Simulation summary

| formula | symmetry | method | volume [A^3/atom] | experiment |
|---|---|---|---|---|
| ZrRuCoGa | P4/nmm, No. 129 | MACE-MPA-0 (machine-learned potential) | 14.8 | - |
| La2Ir3AgAs4 | P-4m2, No. 115 | DFT-r2SCAN | 19.4 | - |
| sodium monouranate (Na2UO4) | C2/m, No. 12 | r²SCAN+rVV10 | 15.8 | Na2UO4 (Pccn): volume 14.49 Å³/atom (diffraction) |
| Mg2ZrZn6 | P6/mmm, No. 191 | DFT-r2SCAN | 16.6 | - |
| ZrV2N | P4/nmm, No. 129 | DFT-PBEsol | 12.7 | - |
| MoCo2Cu | I4/mmm, No. 139 | r²SCAN+rVV10 | 11.5 | - |
| wurtzite indium antimonide | P6_3mc, No. 186 | DFT-PBEsol | 34.6 | InSb (F-43m): volume 33.98 Å³/atom (diffraction) |
| B2 YIn | Pm-3m, No. 221 | DFT-HSE06 | 26.5 | volume 27.65 Å³/atom (diffraction) |